Formula & Space group & System & observed & Functional & Remark & Result \\
\hline
TlCuTeSe3 & Cmcm, No. 63 & - & - & r2SCAN+rVV10 & - & Drude plasma energy ħΩ_p 3.28 eV; root mean square (RMS) electron velocity on the Fermi surface 5.68 ×10⁵ m/s; ρλ 30.5 ×10⁻¹⁶ Ω m²; minimum unscreened plasma frequency 1.56 eV; maximum plasma energy ħω_p 5.13 eV; ρ0λ along the best axis 15.2 ×10⁻¹⁶ Ω m² \\
HfN on Si(111) & - & - & - & DFT-r2SCAN & - & energy per unit interface area 1.30 J/m² \\
TeSeO4 & Cc, No. 9 & vacancy on the O sublattice (V_O), 4a position with (x, y, z) = (0.5, 0.25, 0.82) & - & r2SCAN with HSE06 band edges & - & ε(+1/+2) − Ev 1.56 eV; Ec − ε(+1/+2) 2.63 eV; ε(0/+1) − Ev 1.72 eV; Ec − ε(0/+1) 2.47 eV; ε(−1/0) − Ev 2.87 eV; Ec − ε(−1/0) 1.33 eV \\
CaAg4In8 & I4/mmm & - & - & DFT-r2SCAN & - & Ca 3d partial density of states at the Fermi level per eV per Ca atom 0.26; Ag 4d partial density of states at the Fermi level per eV per Ag atom 0.049; In 5s partial density of states at the Fermi level per eV per In atom 0.12; In 5p partial density of states at the Fermi level per eV per In atom 0.26 \\
YNiRhIn & F-43m, No. 216 & - & - & DFT-r2SCAN & - & average partial charge on yttrium by Bader partitioning 1.62 e; average partial charge on nickel by Bader partitioning -0.58 e; average partial charge on rhodium by Bader partitioning -1.19 e; average partial charge on indium by Bader partitioning 0.15 e \\
V4O3F9 & P1, No. 1 & - & - & r2SCAN+U & - & Nv at 300 K 4.8e+20 cm⁻³; ΔE to next VB (same spin) 0.03 eV; energy distance to the opposite-spin VBM 2.47 eV \\
C17H16N2S & P-1, No. 2 & - & - & r2SCAN+rVV10 & - & hole mass mh at 14 degrees from [01−1] 1.9 m_e; hole mass mh at 13 degrees from [011] 14 m_e \\
VCr5Mn6 & Cmmm & - & - & DFT-r2SCAN & - & net magnetic moment μ 0.35 Bohr magnetons per atom \\
PdTe5 & C2/m, No. 12 & -2% biaxial strain parallel to (001) & - & DFT-r2SCAN & - & R at 589 nm 65.47 %; index of refraction at 589 nm 3.278; extinction coefficient at 589 nm 4.435; index of refraction at 193 nm 1.557; extinction coefficient at 193 nm 1.444 \\
YAg2In & Fm-3m & - & - & DFT-r2SCAN & - & yttrium 4d occupation number per atom 2.3; occupied Y 4d band center relative to the Fermi level -2.30 eV; silver 4d occupation number per atom 9.7; occupied Ag 4d band center relative to the Fermi level -5.22 eV; indium 5s occupation number per atom 1.2; occupied In 5s band center relative to the Fermi level -6.00 eV \\
NbO2Br & Pnma, No. 62 & - & - & DFT-HSE06 & - & theoretical lowest direct bandgap 2.83 eV; theoretical band gap with SOC 2.70 eV \\
delafossite CuInO2 & - & - & - & HSE06 with spin–orbit coupling & - & intrinsic electrical conductivity in the a direction divided by the relaxation time at 900 K 0.00052 ×10¹⁸ per Ω m s; intrinsic c-axis conductivity per unit relaxation time (σc/τ) at T = 900 K 0.00035 ×10¹⁸ per Ω m s \\
orthorhombic CdP2 & - & - & CdP2 (P43212): thermal conductivity 15 W/(m K) (single crystal, 300 K) & DFT-r2SCAN & - & BTE-calculated LTC along the a axis at 300 K using r2SCAN 8.90 W/m-K; lattice thermal conductivity along the b axis at 300 K (BTE, r2SCAN) 8.75 W/m-K; lattice thermal conductivity κL in the c direction at 300 K from the phonon BTE with the r2SCAN functional 10.04 W/m-K; r2SCAN BTE mean free path Λ50 at 50% thermal conductivity accumulation at 300 K 337.7 nm; isotopically pure average lattice thermal conductivity at 300 K (r2SCAN, BTE) 9.41 W/m-K; relative weight of four-phonon processes in the scattering of heat-conducting phonons at 300 K (r2SCAN Boltzmann transport) 8.8 % \\
Hf2TiPd4Sb4 & I-42m, No. 121 & - & - & DFT-r2SCAN & - & electron polaron coupling constant α 0.221; electron polaron binding energy 5.6 meV; electron polaron effective mass 1.1 m_e; hole polaron coupling constant (Froehlich alpha) 0.160; hole polaron stabilization energy 4.0 meV; hole effective mass including the polaron correction 0.57 m_e \\
Ca3Au2 & P4/mbm, No. 127 & - & - & DFT-r2SCAN & - & gold 5d occupation number per atom 9.9; occupied Au 5d band center relative to the Fermi level -4.78 eV \\
AgPN2 & I-42d, No. 122 & - & - & DFT-r2SCAN & - & phonon free energy at 50 K 87 meV/atom; phonon free energy at 100 K 85 meV/atom; phonon free energy at 200 K 76 meV/atom; phonon free energy at 298 K 60 meV/atom; phonon free energy at 600 K -20 meV/atom; phonon free energy at 1000 K -178 meV/atom \\
Ag2ZnSnTe2S2 & Fmm2 & electrons & - & r2SCAN with spin–orbit coupling & The undoped crystal's own electrons and holes change the coefficient by 10 μV/K or more up to 10¹⁹ per cm³ at 300 K, up to 10²⁰ at 600 K and up to 10²⁰ at 900 K, and the second set's often at heavier doping and lower temperature too. Those values, of which some even have their sign reversed, hang on the overlap, and on giving electrons and holes the same relaxation time. r2SCAN can close a real gap. HSE06 gives these bands a gap of 0.24 eV & S (600 K, doping 1e+18 cm⁻³) 9 uV/K; S (600 K, doping 1e+19 cm⁻³) -7 uV/K; S (600 K, doping 1e+20 cm⁻³) -93 uV/K; S (600 K, doping 1e+21 cm⁻³) -56 uV/K \\
YRu2Cd3 & P6/mmm, No. 191 & pressure: 15 GPa & - & SevenNet-0 (machine-learned potential) & - & cell volume per atom 18.3 Å^3/atom \\
non-crystalline Ge–Sb–Te–Se (15 at.% Ge, 25 at.% Sb, 31 at.% Te and 29 at.% Se) & - & - & - & r2SCAN+rVV10 & a learned potential made the glass & gravimetric density 5.321 g/cc; Young's modulus E 20.161 GPa; ⟨CN⟩ 2.650; mean bond distance 2.676 Å; formation energy E_f -0.084 eV per atom \\
ZrCuZn3 & P21/m, No. 11 & - & - & DFT-r2SCAN & - & CIELAB lightness L* 76; a* coordinate in CIELAB color space 3; b* coordinate in CIELAB colour space 3; CIELAB chroma 4 \\
VNbSiGe & Pmm2, No. 25 & - & - & DFT-r2SCAN & - & heat of formation -0.23 eV per atom \\
Ag2CdSiSe2S2 & Fmm2, No. 42 & - & - & HSE06 with spin–orbit coupling & - & intrinsic σ/τ at 900 K 0.00045 ×10¹⁸ per Ω m s \\
BaTaNbO6 & P63, No. 173 & - & - & r2SCANh & without LO-TO splitting & maximum zone-center phonon frequency (no LO-TO splitting) 795 1/cm \\
Mn3PdPt12 & P4/mmm, No. 123 & - & - & DFT-r2SCAN & - & closest Mn–Pt contact distance 2.75 Å; nearest-neighbour Pt–Pt distance 2.75 Å; closest Pd–Pt contact distance 2.76 Å \\